Calculated properties

orthorhombic AuBa (space group Pnma, #62) / r²SCAN / cell length a 8.384 Å / cell parameter along the b axis 4.976 Å / c 6.425 Å; vs expt.: a = 8.331, b = 4.931, c = 6.393 Å (diffraction, on the paper's own axes)